{"formula": "TiLi2TeO6", "sg": "Pnn2", "case": "start: r²SCAN", "observed": "band gap = 3.67 eV", "xc": "G0W0 from r²SCAN", "G0W0-corrected r2SCAN minimum direct band gap [eV]": 4.99, "G₀W₀/r²SCAN gap difference E_g(direct) − E_g(fundamental) [eV]": 0.00}
{"formula": "inverse spinel In2MgO4", "sg": "Imma", "case": "start: r²SCAN", "xc": "G0W0 from r²SCAN", "G0W0-corrected r2SCAN minimum direct band gap [eV]": 3.52, "G₀W₀/r²SCAN gap difference E_g(direct) − E_g(fundamental) [eV]": 0.00}